Computed values

Q: What does PET-OMat-S (machine-learned potential) give for hexagonal Ba2CuP2Zn (P-6m2) (remark: without LO-TO splitting)?
A: The ω_max(Γ) is 275 cm⁻¹.

Q: What does DFT-LDA give for tetragonal NbAs (niobium arsenide) (I41md) (-1% biaxial strain in the (110) plane) (remark: without LO-TO splitting)?
A: The ω_max(Γ) is 293 cm⁻¹.
As measured, unstrained NbAs (body-centred tetragonal, non-centrosymmetric (C4v), I41md) has a highest zone-centre phonon of 275 cm⁻¹ (single crystal, 300 K, Raman spectroscopy).

Task: estimate the r²SCAN result for cubic GaGeRh2 (Fm-3m) (on the lattice of Co2GaGe) (remark: without LO-TO splitting).
Answer: ω_max(Γ) 260 cm⁻¹

Q: What does r²SCAN give for Ca2GaIrO6 (P21/c) (remark: without LO-TO splitting)?
A: The ω_max(Γ) is 755 cm⁻¹.

Task: estimate the r²SCAN result for Ta2Si (I4/mcm) (+2.4% biaxial strain in the (110) plane, other dimensions held) (remark: without LO-TO splitting).
Answer: ω_max(Γ) 405 cm⁻¹

Q: What does r²SCAN give for PtNiCuAl3 (P4mm) (remark: without LO-TO splitting)?
A: The ω_max(Γ) is 372 cm⁻¹.

Task: estimate the r²SCAN result for Cs4Sn3PbSb4 (P3m1) (remark: without LO-TO splitting).
Answer: ω_max(Γ) 160 cm⁻¹

Q: What does r²SCAN give for rhombohedral ordered PbGe0.5Sn0.5 (R-3m) (remark: without LO-TO splitting)?
A: The ω_max(Γ) is 228 cm⁻¹.

Task: estimate the r²SCAN result for LaMnSi (P4/nmm) (on the lattice of LaMnGe) (remark: doubtful: it relaxed to a cell whose proportions differ from the given one's by over 8%; without LO-TO splitting).
Answer: ω_max(Γ) 266 cm⁻¹

Task: estimate the r²SCAN result for cubic Ba2HfO6Pt (Fm-3m) (remark: without LO-TO splitting).
Answer: ω_max(Γ) 787 cm⁻¹

Task: estimate the EAM (force field) result for orthorhombic AlCoNiTi (Pmmm) (remark: without LO-TO splitting).
Answer: ω_max(Γ) 316 cm⁻¹

Q: What does GGA-PBEsol give for orthorhombic GeSi2Ta2V (Cmmm) (remark: without LO-TO splitting)?
A: The ω_max(Γ) is 419 cm⁻¹.